Computed values

1. WSSe in R3m: BEEF-vdW calculated band gap 1.27 eV; vs measured: WSSe (R3m): optical gap = 1.77 eV (film, 1 layer, 295 K, micro-photoluminescence peak)
2. BaLaAuSeS₂ in Cmcm, conduction electrons: HSE06 with spin–orbit coupling highest power factor over relaxation time (300 K) 6.2 ×10¹⁰ W/(m K² s), highest power factor over relaxation time (600 K) 20 ×10¹⁰ W/(m K² s), highest power factor over relaxation time (900 K) 34 ×10¹⁰ W/(m K² s)
3. TiRhPdIn in F-43m: DFT-r2SCAN interband ε2 (3 eV) 19, interband ε2 (5 eV) 6.8
4. Ca₃Hf₂ZrN₆ in C2/m: DFT-r2SCAN rms displacement at 298 K (Zr, a) 0.058 Å, rms displacement at 298 K (Zr, b) 0.059 Å, rms displacement at 298 K (Zr, c) 0.058 Å, rms displacement at 298 K (N, a) 0.065 Å, rms displacement at 298 K (N, b) 0.065 Å, rms displacement at 298 K (N, c) 0.064 Å